When C24H18N6O2 (#2) is calculated with r2SCAN+rVV10, the mean Bader basin volume V_Bader of C is 9.5 Å^3, the mean Bader basin volume V_Bader of H is 5.5 Å^3, the mean Bader basin volume V_Bader of O is 17.6 Å^3 and the mean Bader basin volume V_Bader of N is 14.8 Å^3. When KPdPu2S4 (Cmcm) is calculated with DFT (r2SCAN), the on-site magnetic moment m_Pd is -0.33 μB and the on-site magnetic moment m_Pu is 4.58 μB. When Sc2SnSe (R-3m) is calculated with DFT (r2SCAN), the ρ is 5.19 g/cm^3, the decomposition energy ΔEd (compound minus competing phases) is 70 meV atom⁻¹, the cohesive energy of the solid is 4.67 eV atom⁻¹ and the total density of states (TDOS) at EF is 0.33 per eV per atom. We ran r2SCAN0 on ordered Ag2CdSn0.5Ge0.5S4 (#6) and found that its calculated direct band gap is 2.504 eV. When the (010) surface of CuSe2 (Pnnm) (ending in Se over Cu) is calculated with DFT (r2SCAN), the E_surf is 0.23 J m⁻². When Y4Ag4Se3STe4 (Pm) (+5.4% shear strain between [001] and [010]) is calculated with hybrid DFT (HSE06), the calculated band gap is 2.14 eV. When Sr2Mg5Al5 (#47) is calculated with DFT (r2SCAN), the mean Bader basin volume V_Bader of Sr is 21.7 Å^3, the mean Bader basin volume V_Bader of Mg is 9.7 Å^3 and the mean Bader basin volume V_Bader of Al is 37.9 Å^3. We ran r2SCAN with HSE06 band edges on Bi(Sr) in Sr4Bi2O9 (#14) (site 4e at 0.16 0.0 0.67) (remark: further charges may be stable) and found that its transition level (+3/+1) above Ev is 1.55 eV. When BaMnO2 (#63) is calculated with DFT-PBEsol, the E_form is -2.04 eV atom⁻¹. When Bi2SiO5 (bismuth metasilicate) (#36) is calculated with r2SCAN+rVV10, the incompressibility is 87 GPa. Measurements on Bi2SiO5 (monoclinic ferroelectric, Cc) find a bulk modulus of 69 GPa (300 K, high-pressure synchrotron powder XRD). We ran r2SCAN+rVV10 on CsTl2PBr6 (#160) and found that its Cs 5p PDOS per atom integrated over occupied states is 6.0, its occupied Cs 5p band center relative to the valence band maximum is -7.51 eV, its Tl 6s PDOS per atom integrated over occupied states is 1.9, its occupied Tl 6s band center relative to the valence band maximum is -4.01 eV, its Tl 6p PDOS per atom integrated over occupied states is 0.9 and its P 3p PDOS per atom integrated over occupied states is 2.5. When ScAuAg (#123) is calculated with r2SCAN+SOC, the volume is 18.3 A^3/atom. When Zr4CSe5 (#12) is calculated with DFT (r2SCAN), the volume is 21.5 A^3/atom. When Ga3AlNAs3 (#25) (on the lattice of Ga3AlNP3) is calculated with hybrid DFT (HSE06), the calculated direct band gap is 0.982 eV. We ran r2SCAN with hybrid band edges on Sr0.6Hf0.4O1.4/4H-SiC (remark: a learned potential made the glass) and found that its valence-band offset ΔEv (barrier for holes from 4H-SiC into Sr0.6Hf0.4O1.4) is 2.425 eV. We ran DFT (r2SCAN) on YNiB4 (#139) and found that its Y 4d PDOS per atom integrated over occupied states is 1.9, its EF-referenced center of mass of the occupied Y 4d partial DOS is -4.02 eV, its Ni 3d PDOS per atom integrated over occupied states is 8.7, its EF-referenced center of mass of the occupied Ni 3d partial DOS is -2.77 eV, its B 2p PDOS per atom integrated over occupied states is 2.6 and its EF-referenced center of mass of the occupied B 2p partial DOS is -4.95 eV. When Ta2Nb5V (#139) is calculated with DFT (r2SCAN), the E_form is 0.02 eV atom⁻¹. We ran GLLB-SC on InAlSe2 (I-42d) (at 2 GPa) and found that its hole eff. mass (directional harmonic avg.) is 0.447 m₀. We ran r2SCAN+rVV10 on LaPdSb3 (#57) and found that its incompressibility is 75 GPa. We ran r2SCAN+rVV10 on CsTl2SeF (#11) and found that its electron DOS mass mde is 0.59 m₀, its Nc at 300 K is 1.1e+19 per cm³, its E_CB2 − E_CB1 is 0.74 eV, its effective mass (holes) is 0.49 m₀, its density of states effective mass of holes is 1.3 m₀ and its effective density of states for holes at T = 300 K is 3.8e+19 per cm³. We ran r2SCAN + SOC on electrons in CsMo3Se3 (P63/m) (remark: The undoped crystal's own electrons and holes change the coefficient by 10 μV/K or more up to 10²⁰ per cm³ at 300 K, up to 10²⁰ at 600 K and up to 10²¹ at 900 K, and the second set's often at heavier doping and lower temperature too. Those values hang on the gap, and on giving electrons and holes the same relaxation time. r2SCAN usually makes a gap too narrow. HSE06 gives these bands a gap of 0.02 eV) and found that its (PF/τ)_max (600 K) is 1.0 ×10¹⁰ W/(m K² s) and its (PF/τ)_max (900 K) is 1.5 ×10¹⁰ W/(m K² s). When C13H10BF2N3 (#9) is calculated with r2SCAN+rVV10, the average QTAIM charge of C is 0.18 e, the average QTAIM charge of H is 0.13 e, the average QTAIM charge of B is 2.43 e, the average QTAIM charge of N is -1.47 e and the average QTAIM charge of F is -0.86 e. When Li2PaGeSe4 (#10) is calculated with hybrid DFT (HSE06), the calculated band gap is 1.29 eV. We ran DFT (r2SCAN) on SrAlGaB2O7 (#146) (+3% biaxial strain in the (0001) plane, other dimensions held) and found that its calculated direct band gap is 4.743 eV.